DFT results

Within r2SCAN+rVV10 with independent particles and HSE06's gap, at long wavelengths, orthorhombic Ti2PtBa6O11 (Immm) is found to have a long-wave birefringence by independent particles of 0.060 and a long-wave refractive index by independent particles of 2.16.
monoclinic C14H20N4S (P21) was studied in r2SCAN+rVV10, where its hole mass (along a) equals 6.2 m_e and its hole mass (along b) equals 9.9 m_e.
tetragonal Mg4CaTe5 (I4/mmm) was studied in r2SCAN+rVV10 (remark: the crystal is unstable), where its energy to give off solid Te equals 1.93 eV per Te atom.
Within r²SCAN, monoclinic AlMn8Zr2Hf (Cm) is found to have a bulk modulus of 76 GPa.
Within r²SCAN, orthorhombic Pb4IF7 (Cmcm) is found to have a bulk modulus of 43 GPa.
Within r²SCAN, tetragonal Sn4Pt3MnSr2 (P-4m2) is found to have a field gradient Vzz (Sr) of 2.09 ×10²¹ V/m², a field gradient's asymmetry (Sr) of 0.15, a quadrupole coupling size (Sr) of 15.4 MHz, a highest NQR line (Sr) of 2.56 MHz, a field gradient Vzz (Mn) of 0.29 ×10²¹ V/m² and a field gradient's asymmetry (Mn) of 0.00.
Within r2SCAN+rVV10, a-Y0.7Al0.11Zr0.1Hf0.09O1.32N0.18 (remark: a learned potential made the glass) is found to have a harmonic heat capacity (100 K) of 0.180 J/(g K), a harmonic heat capacity (150 K) of 0.273 J/(g K), a harmonic heat capacity (200 K) of 0.343 J/(g K), a harmonic heat capacity (250 K) of 0.393 J/(g K), a harmonic heat capacity (300 K) of 0.428 J/(g K) and a harmonic heat capacity (400 K) of 0.472 J/(g K).
orthorhombic Mo7Ta (Immm) was studied in r²SCAN, where its volume equals 15.9 Å³ per atom.
triclinic Sn2AuPdNi8 (P-1) was studied in SOGGA, where its density of states within about 0.4 eV of the Fermi level equals 1.300 states/eV per atom.
Within r²SCAN, trigonal V10Ge6N (P-31m) is found to have a mean Bader basin volume (V) of 10.7 Å³, a mean Bader basin volume (Ge) of 18.2 Å³ and a mean Bader basin volume (N) of 10.1 Å³.
triclinic NbZnLaBaO6 (P1) was studied in r2SCAN + SOC, where its valence spin splitting equals 3 meV, its valence spin splitting coefficient α equals 0.12 eV Å and its conduction spin splitting equals 20 meV.
rhombohedral InBP2 (R3m) (under uniaxial strain of +2.4% in the [1-100] direction) was studied in HSE06, where its calculated band gap equals 0.56 eV.
Mobile electrons in macedonite (lead titanium oxide) was studied in HSE06 + SOC, where its Seebeck coefficient at 900 K (doping 1e+18 per cm³) equals -704 μV/K, its Seebeck coefficient at 900 K (doping 1e+19 per cm³) equals -506 μV/K, its Seebeck coefficient at 900 K (doping 1e+20 per cm³) equals -308 μV/K and its Seebeck coefficient at 900 K (doping 1e+21 per cm³) equals -118 μV/K.
Within r2SCAN+rVV10, orthorhombic YbGdSe3 (Cmcm) is found to have a largest spin moment within a sphere of 6.99 μB and a best other order less best altermagnet of -7.7 meV per magnetic atom.
Within r2SCAN+rVV10, orthorhombic Pt2CoCs2Se4 (Fmmm) is found to have a field gradient Vzz (Cs) of -7.16 ×10²¹ V/m², a field gradient's asymmetry (Cs) of 0.08, a quadrupole coupling size (Cs) of 0.594 MHz, a highest NQR line (Cs) of 0.127 MHz, a field gradient Vzz (Co) of 11.2 ×10²¹ V/m² and a field gradient's asymmetry (Co) of 0.30.
Within r²SCAN, trigonal AuPtPdBa6 (P-31c) is found to have an elastic constant (C11) of 33.8 GPa, an elastic constant (C12) of 14.8 GPa, an elastic constant (C13) of 13.5 GPa, an elastic constant (C33) of 32.1 GPa, an elastic constant (C44) of 9.6 GPa and an elastic constant (C15) of 0.3 GPa.
Within derived from Eliashberg theory (on r2SCAN's linear response, with PBEsol's spin-orbit correction), IrSi2 (Fm-3m) is found to have a depairing current density without defects of 26.9 MA/cm².
CdTc2O8 (P-3m1) was studied in optB86b-vdW, where its density equals 4.22 g/cm³ and its energy above competing phases equals -108 meV/atom.
Within r²SCAN, RaHf2N3 (P-3m1) (no spin) is found to have a volume of 14.8 Å³ per atom.
Within r2SCAN+rVV10, tetragonal CdRb2Br4 (I4/mmm) is found to have a mean electron effective mass of 0.43 electron masses.
Nickel-site cobalt in tetragonal NiPdMg2 (P4/mmm) (Co doping level: 12.5%) was studied in PBEsol, where its density of states within about 0.4 eV of the Fermi level equals 0.414 states/eV per atom.
A neutral O vacancy (site 1 of 3) in LaTeO4F (C2/m) (28-atom cell, from the pure elements) was studied in r²SCAN, where its formation energy equals 0.54 eV.
Within r2SCAN+rVV10 and HSE06, tetragonal Ga4MnZnSe8 (P-4) is found to have an elastic constant (C11) of 63.7 GPa, an elastic constant (C12) of 30.3 GPa, an elastic constant (C13) of 36.6 GPa, an elastic constant (C33) of 68.1 GPa, an elastic constant (C44) of 36.1 GPa and an elastic constant (C66) of 32.5 GPa.
triclinic MoSn2KF8 (P-1) was studied in r2SCAN+U, where its mean Bader charge (K) equals 0.91 e, its mean Bader charge (Sn) equals 1.60 e, its mean Bader charge (Mo) equals 2.18 e and its mean Bader charge (F) equals -0.79 e.
Within r2SCAN with HSE06 band edges, the sulfur vacancy in 8H-zinc(II) sulfide (Wyckoff site 2b, x = 1/3, y = 2/3, z = 0.47) (remark: further charges may be stable) is found to have an emission width at 300 K (hole capture at charge +1) of 0.58 eV.
Interstitial H in α-quartz GeO2 (P3121) was studied in HSE06, where its net spin moment (charge +1) equals 0 μB.
Within r²SCAN, Ti5In4 (I4/mmm) (remark: metallic, and in good metals electrons carry most of the heat) is found to have a bulk over shear modulus of 2.39, a longitudinal sound speed of 4.73 km/s, a transverse sound speed of 2.45 km/s, a mean sound speed of 2.74 km/s, a Debye temperature of 306 K and a minimum lattice thermal conductivity of 0.75 W/(m K).
Within r²SCAN, Co2PdNi (P-6m2) is found to have a lowest optical phonon at the zone centre (negative if imaginary) of 79.47 cm⁻¹.
Within HSE06+D3, rhombohedral ScAsTe3 (R3m) is found to have a volume of 26.7 Å³ per atom.
Na2Ti2Si2O9 (Pbcn) was studied in r²SCAN, where its volume equals 11.0 Å³ per atom. In experiments on it, the volume is 11.01 Å³/atom (diffraction).
Within r²SCAN, orthorhombic Zn4Au4Ca3 (Immm) is found to have a reflectance (450 nm) of 64 %, a reflectance (550 nm) of 67 %, a reflectance (633 nm) of 73 % and a reflectance (650 nm) of 73 %.
The (170) surface of MgCuAl2 (Cmcm) was studied in r²SCAN, where its work function equals 3.82 eV.